DFT results

At the HSE06 level, the (001) facet of lithium hexahydroxostannate (P2₁/c) (H-terminated, with O beneath, from the bulk band edges) shows a surface ionization potential (IP) of 7.45 eV.
At the GFN1-xTB (tight binding) level, SnSi₆C (Pm) ((100) plane strained biaxially by -2.25%, remaining dimensions unchanged) (remark: without LO-TO splitting) shows a highest phonon wavenumber at q = 0 (without LO–TO splitting) of 650 1/cm.
According to r2SCAN, ZrPd₂Zn₃ (P6/mmm) has a spectral width of the indefinite-permittivity range of 0.00 eV and an average interband ε₂ between 800 and 2500 nm of 33.
At the r2SCAN level, YMO (P6₃cm) shows an average volume per atom of 12.3 Å³ per atom. When it is measured, the volume is 12.37 Å³/atom (180 K, diffraction).